ScPt$_{6}$Cu$_{5}$ in P2/m
functional: DFT (r2SCAN)
formation energy relative to the convex hull: 58 meV per atom
cohesive energy E$_{c}$: 5.23 eV/atom
Fermi-level density of states: 0.38 per eV per atom
bare Sommerfeld coefficient: 10.7 mJ/(mol K²)
density ρ: 15.11 g/cc
formation enthalpy with spin-orbit coupling: -0.406 eV/atom

RuZn3 in Pmmm
functional: PBEsol+DMFT
γ$_{el}$: 9.960 mJ/(mol K²)

MoAlB MAB phase in Cmcm
functional: DFT (r2SCAN)
formation energy relative to the convex hull: 0.0 meV per atom
cohesive energy E$_{c}$: 5.62 eV/atom
Fermi-level density of states: 0.22 per eV per atom
bare Sommerfeld coefficient: 1.53 mJ/(mol K²)
density ρ: 6.41 g/cc
experiment: Sommerfeld coefficient 1.941 mJ/(mol K²) (from the low-temperature heat capacity, on a polycrystal), density 6.373 g/cm³

LiAg$_{3}$O$_{2}$ in Ibam
functional: DFT (r2SCAN)
C$_{v}$(50 K): 45.6 J/(mol K)
C$_{v}$(100 K): 74.4 J/(mol K)
C$_{v}$(200 K): 112.2 J/(mol K)
C$_{v}$(298 K): 129.6 J/(mol K)
C$_{v}$(600 K): 144.0 J/(mol K)
C$_{v}$(1000 K): 147.6 J/(mol K)

infinite-layer LaNiO$_{2}$, +0.8% uniaxial strain parallel to [001]
functional: PBEsol+DMFT
γ$_{el}$: 27.956 mJ/(mol K²)

B–Si–O–N glass (22.2 at.% B, 19.7 at.% Si, 29.1 at.% O and 29.1 at.% N)
functional: r2SCAN+rVV10
remark: a learned potential made the glass
vibrational entropy at 300 K: 1.31 k_B per atom
zero-point energy: 123 meV per atom

Ag$_{2}$AlTe$_{3}$ in Cc
functional: r2SCAN+rVV10
formation energy relative to the convex hull: 61 meV per atom
cohesive energy E$_{c}$: 3.16 eV/atom
Fermi-level density of states: 0.54 per eV per atom
bare Sommerfeld coefficient: 7.62 mJ/(mol K²)
density ρ: 5.71 g/cc
formation enthalpy with spin-orbit coupling: -0.223 eV/atom

Zr$_{5}$CN$_{4}$ in I4/m
functional: DFT (r2SCAN)
formation energy relative to the convex hull: 3 meV per atom
cohesive energy E$_{c}$: 7.31 eV/atom
Fermi-level density of states: 0.31 per eV per atom
bare Sommerfeld coefficient: 7.3 mJ/(mol K²)
density ρ: 7.10 g/cc

K$_{2}$RuOsP$_{2}$ in P$\bar{4}$m2
functional: r2SCAN+rVV10
formation energy relative to the convex hull: 0.0 meV per atom
cohesive energy E$_{c}$: 4.56 eV/atom
Fermi-level density of states: 0.36 per eV per atom
bare Sommerfeld coefficient: 5.16 mJ/(mol K²)
density ρ: 4.40 g/cc
formation enthalpy with spin-orbit coupling: -0.516 eV/atom

Ba$_{2}$MnZn$_{2}$As$_{2}$O$_{2}$ in I4/mmm
functional: DFT (r2SCAN)
mean atomic volume V$_{at}$ (T = 300 K): 19.64 Å³ per atom
crystal density (300 K): 6.03 g/cc
static bulk modulus B$_{0}$: 64 GPa
inverse compressibility at 0 K: 62 GPa
inverse compressibility at 300 K: 60 GPa
constant-pressure heat capacity at 300 K: 215.1 J/(mol K)

Mg5InAl in P4/mmm
functional: DFT (r2SCAN)
formation energy relative to the convex hull: 96 meV per atom
cohesive energy E$_{c}$: 2.05 eV/atom
Fermi-level density of states: 0.32 per eV per atom
bare Sommerfeld coefficient: 5.32 mJ/(mol K²)
density ρ: 2.69 g/cc

W$_{2}$MoGeC$_{4}$ in P3m1, -1% biaxial strain parallel to (11$\bar{2}$0)
functional: PBEsol+DMFT
γ$_{el}$: 7.992 mJ/(mol K²)

AlSb in F$\bar{4}$3m
functional: r2SCAN+rVV10
C$_{v}$(50 K): 15.0 J/(mol K)
C$_{v}$(100 K): 27.4 J/(mol K)
C$_{v}$(200 K): 40.8 J/(mol K)
C$_{v}$(298 K): 45.4 J/(mol K)
C$_{v}$(600 K): 48.6 J/(mol K)
C$_{v}$(1000 K): 49.4 J/(mol K)
experiment: heat capacity 47 J/(mol K) (298 K)

NbW$_{2}$ in Fmmm
functional: DFT (r2SCAN)
formation energy relative to the convex hull: 12 meV per atom
cohesive energy E$_{c}$: 7.50 eV/atom
Fermi-level density of states: 0.43 per eV per atom
bare Sommerfeld coefficient: 3.06 mJ/(mol K²)
density ρ: 15.47 g/cc
formation enthalpy with spin-orbit coupling: -0.041 eV/atom

CrMn3Ge in Cm
functional: DFT (r2SCAN)
formation energy relative to the convex hull: 56 meV per atom
cohesive energy E$_{c}$: 3.48 eV/atom
Fermi-level density of states: 0.66 per eV per atom
bare Sommerfeld coefficient: 7.80 mJ/(mol K²)
density ρ: 6.72 g/cc

Rb4PdSbCl12 in P4/mmm
functional: r2SCAN+rVV10
formation energy relative to the convex hull: 0.0 meV per atom
cohesive energy E$_{c}$: 3.04 eV/atom
Fermi-level density of states: 0.23 per eV per atom
bare Sommerfeld coefficient: 9.9 mJ/(mol K²)
density ρ: 3.39 g/cc
formation enthalpy with spin-orbit coupling: -1.573 eV/atom

Ta–Hf–Nb–O glass (21.4 at.% Ta, 5.6 at.% Hf, 2.3 at.% Nb and 70.6 at.% O)
functional: r2SCAN+rVV10
remark: a learned potential made the glass
vibrational entropy at 300 K: 2.43 k_B per atom
zero-point energy: 71.2 meV per atom

TiAgCo$_{2}$ in P4/mmm
functional: PBEsol+DMFT
γ$_{el}$: 32.032 mJ/(mol K²)

Fe2Co in P-3m1
functional: DFT (r2SCAN)
formation energy relative to the convex hull: 55 meV per atom
cohesive energy E$_{c}$: 4.80 eV/atom
Fermi-level density of states: 0.36 per eV per atom
bare Sommerfeld coefficient: 2.52 mJ/(mol K²)
density ρ: 8.25 g/cc

HfNbTi$_{2}$C$_{4}$ in P2/m
functional: PBEsol+DMFT
γ$_{el}$: 4.472 mJ/(mol K²)

Ni4SiB in Pnma
functional: r2SCAN, harmonic, at constant volume
r²SCAN-calculated harmonic lattice heat capacity C$_{v}$ at 298 K: 127.8 J/(mol K)

BiMn(AsO$_{4}$)$_{2}$ in I$\bar{4}$m2
functional: r2SCAN+U
formation energy relative to the convex hull: 146 meV per atom
Fermi-level density of states: 0.32 per eV per atom
bare Sommerfeld coefficient: 9.0 mJ/(mol K²)
density ρ: 5.90 g/cc
formation enthalpy with spin-orbit coupling: -1.417 eV/atom

β-MgCl$_{2}$
functional: r2SCAN+rVV10
vibrational entropy at 50 K: 6.6 J/(mol K)
vibrational entropy at 100 K: 24.6 J/(mol K)
vibrational entropy at 200 K: 60.3 J/(mol K)
vibrational entropy at 298 K: 86.4 J/(mol K)
vibrational entropy at 600 K: 136.2 J/(mol K)
vibrational entropy at 1000 K: 174.0 J/(mol K)
experiment: MgCl2 (chloromagnesite, R-3m): standard entropy 89.63 J/(mol K) (298 K)

C15 ScAl$_{2}$
functional: DFT (r2SCAN)
formation energy relative to the convex hull: 0.0 meV per atom
cohesive energy E$_{c}$: 4.27 eV/atom
Fermi-level density of states: 0.57 per eV per atom
bare Sommerfeld coefficient: 4.02 mJ/(mol K²)
density ρ: 3.05 g/cc
experiment: density 3.017 g/cm³ (X-ray density)